{"compound": "Ag4Mg3Zn", "space_group": "I4/mmm, No. 139", "method": "r²SCAN", "width of the hyperbolic region [eV]": 0.00, "average interband ε₂ between 800 and 2500 nm": 15}
{"compound": "Ca2NNbO3", "space_group": "Cmc21, No. 36", "method": "r²SCAN", "principal EFG component Vzz at the Ca site [×10²¹ V/m²]": 3.57, "asymmetry parameter η of the Ca EFG tensor": 0.31, "Ca quadrupolar coupling magnitude [MHz]": 3.52, "frequency of the uppermost Ca NQR line [MHz]": 0.746, "principal EFG component Vzz at the Nb site [×10²¹ V/m²]": 7.54, "asymmetry parameter η of the Nb EFG tensor": 0.04}
{"compound": "In2Pt7Sr3", "space_group": "R-3m, No. 166", "method": "r²SCAN", "width of the hyperbolic region [eV]": 0.00, "average interband ε₂ between 800 and 2500 nm": 44}
{"compound": "langasite-type Al3Ca3NbO14Si2", "system": "self-trapped electron", "method": "r²SCAN", "energy gain of the trapped state over the delocalized state [eV]": 0.92, "level position below the CBM [eV]": 2.33, "energy cost of the lattice distortion [eV]": 1.41, "barrier height for site-to-site hopping [eV]": 0.36}
{"compound": "O6PdTa2", "space_group": "Cmmm, No. 65", "method": "PBEsol+DMFT", "largest screened d-shell local moment in the paramagnetic phase [Bohr magnetons]": 1.553, "largest instantaneous d-shell moment m_inst [Bohr magnetons]": 1.681}
{"compound": "As2Ba3O8", "space_group": "R-3m, No. 166", "system": "on the lattice of Ba3Ta2O8", "method": "HSE06+BSE", "Eb (lowest direct exciton) [eV]": 1.047, "589 nm refractive index with excitonic contributions included": 1.882}
{"compound": "CsMn2GeCl8", "space_group": "P-3", "method": "r2SCAN+U+rVV10", "electron density-of-states effective mass [m_e]": 0.50, "effective DOS Nc (T = 300 K) [per cm³]": 8.9e+18, "energy offset of the next same-spin conduction band [eV]": 3.77, "spin splitting between the conduction band edges [eV]": 3.02, "hole mass [m_e]": 13, "hole DOS mass mdh [m_e]": 11}
{"compound": "As3GaPd4Sr2", "space_group": "P-4m2, No. 115", "method": "r²SCAN", "reflectivity (450 nm) [%]": 30, "reflectivity (550 nm) [%]": 58, "reflectivity (633 nm) [%]": 61, "reflectivity (650 nm) [%]": 61}
{"compound": "CInOSc", "space_group": "R-3m, No. 166", "method": "GGA-PBEsol", "remark": "without LO-TO splitting", "highest phonon wavenumber at q = 0 (without LO–TO splitting) [cm^-1]": 573}
{"compound": "AgAlY", "space_group": "P-62m, No. 189", "method": "PET-OMat-S (machine-learned potential)", "shear modulus (VRH average) [GPa]": 34.08, "aggregate Young's modulus Y (VRH) [GPa]": 88.90, "ΔE relative to Imm2 [meV/atom]": 23.81, "Voigt-Reuss-Hill Poisson ratio ν_VRH": 0.304, "longitudinal acoustic velocity (polycrystalline average) [km s⁻¹]": 4.582, "polycrystalline transverse sound velocity [km s⁻¹]": 2.431}
{"compound": "Ba2InSnP", "space_group": "P21/m", "method": "HSE", "calculated band gap [eV]": 0.19}
{"compound": "Al5Co2IrNi2", "space_group": "Amm2, No. 38", "method": "GGA-PBEsol", "density of states within about 0.2 eV of the Fermi energy [states/eV per atom]": 0.522}
{"compound": "ThI3Cl", "space_group": "C2/m", "method": "r2SCAN+rVV10", "Cl quadrupolar coupling magnitude [MHz]": 9.55, "frequency of the uppermost Cl NQR line [MHz]": 5.44}
{"compound": "PrPtGa", "space_group": "Pnma", "method": "r²SCAN", "elastic constant C44 [GPa]": 46.1, "elastic constant C55 [GPa]": 19.1, "elastic constant C66 [GPa]": 25.8}
{"compound": "S3ScSe3Y5", "space_group": "Cm, No. 8", "method": "PET-OMat-S (machine-learned potential)", "formation energy [eV per atom]": -1.88}
{"compound": "Fm-3m PbSe(111) on Fd-3m Si(111), fit 3", "method": "r2SCAN+rVV10", "d_min (film–substrate) [Å]": 2.27}
{"compound": "Ca2ZnSb2", "space_group": "Ibam", "method": "r2SCAN+rVV10", "cell volume per atom [Å³ per atom]": 27.9}
{"compound": "AgAuTe2", "space_group": "P4/mmm, No. 123", "method": "r²SCAN", "Fermi-level DOS including spin-orbit effects [per eV per atom]": 0.50}
{"compound": "CrTe2", "space_group": "P63mc, No. 186", "method": "r2SCAN+rVV10", "elastic constant C11 [GPa]": 70.2, "elastic constant C12 [GPa]": 27.8, "elastic constant C13 [GPa]": 24.4, "elastic constant C33 [GPa]": 47.9, "elastic constant C44 [GPa]": 8.0}
{"compound": "YNi2Rh3", "space_group": "P6/mmm", "method": "HSE", "calculated band gap [eV]": 0.00}
{"compound": "La2PtSi3", "space_group": "C2, No. 5", "method": "r²SCAN", "unit-cell edge length a [Å]": 6.032, "cell length b [Å]": 14.41, "c lattice constant [Å]": 4.210, "mass per unit volume [g cm⁻³]": 7.058, "mean distance to the closest neighbouring atom [Å]": 2.658, "average distance d_avg from Pt to the 3 nearest atoms [Å]": 2.441}
{"compound": "MnPd6Tl", "space_group": "I4mm, No. 107", "method": "phonons alone in PBEsol, with the spins held in order, at 300 K", "phonon-limited electron mean free path at 300 K [nm]": 15.7, "ρph(300 K) [μΩ cm]": 17.96}
{"compound": "MgHg3S4", "space_group": "P-43m", "system": "S on Hg's site, in the growth that favours it most", "method": "r2SCAN+rVV10 with HSE06 band edges", "defect formation energy ΔHD,q (q = -2, EF = EV) [eV]": 4.34}
{"compound": "Te6TiV2", "space_group": "C2/m, No. 12", "method": "r2SCAN+SOC", "magnetic polarization J (spin only) [T]": 0.16}
{"compound": "C3Ti5Zn2", "space_group": "R-3m, No. 166", "method": "r²SCAN", "imaginary part of the interband dielectric function at 0.5 eV": 51, "imaginary part of the interband dielectric function at 0.75 eV": 50, "imaginary part of the interband dielectric function at 1 eV": 28, "imaginary part of the interband dielectric function at 1.25 eV": 22, "imaginary part of the interband dielectric function at 1.5 eV": 16, "imaginary part of the interband dielectric function at 2 eV": 12}
{"compound": "CsTi3F9", "space_group": "C2/m", "method": "r2SCAN+U", "formation energy [eV per atom]": -3.55}
{"compound": "CsOsF6", "space_group": "R-3m", "system": "+3.6% shear strain between [1-100] and [11-20]", "method": "SOGGA", "lowest zone-center optical phonon frequency (negative if imaginary) [cm^-1]": -30.82}
{"compound": "As2BaSi2", "space_group": "P42mc, No. 105", "system": "at 300 K", "method": "r2SCAN+rVV10", "phonon frequency below which 50% of the heat is carried for a grain size of 100 nm [cm^-1]": 48, "phonon frequency below which 90% of the heat is carried for a grain size of 100 nm [cm^-1]": 177}
{"compound": "GeSi", "space_group": "P3m1, No. 156", "method": "r²SCAN", "remark": "without LO-TO splitting", "highest phonon wavenumber at q = 0 (without LO–TO splitting) [cm^-1]": 415, "measured": "Si0.5Ge0.5 (diamond-type random alloy, Fd-3m): highest zone-centre phonon 490 cm⁻¹ (film, 300 K, Raman scattering)"}
{"compound": "CuCd2GaS4", "space_group": "I-4", "method": "PET-MAD-S 1.6 (machine-learned potential)", "lowest zone-center optical phonon frequency (negative if imaginary) [cm^-1]": 60.91}
{"compound": "CsCo(SO4)2", "space_group": "P-1", "method": "HSE", "maximum absolute site-projected moment within Co spheres [Bohr magnetons]": 3.14, "maximum absolute site-projected moment within O spheres [Bohr magnetons]": 0.10}
{"compound": "Zr5GaSb2", "space_group": "I4/mcm", "method": "r²SCAN", "imaginary part of the interband dielectric function at 0.5 eV": 68, "imaginary part of the interband dielectric function at 0.75 eV": 49, "imaginary part of the interband dielectric function at 1 eV": 33, "imaginary part of the interband dielectric function at 1.25 eV": 26, "imaginary part of the interband dielectric function at 1.5 eV": 18, "imaginary part of the interband dielectric function at 2 eV": 14}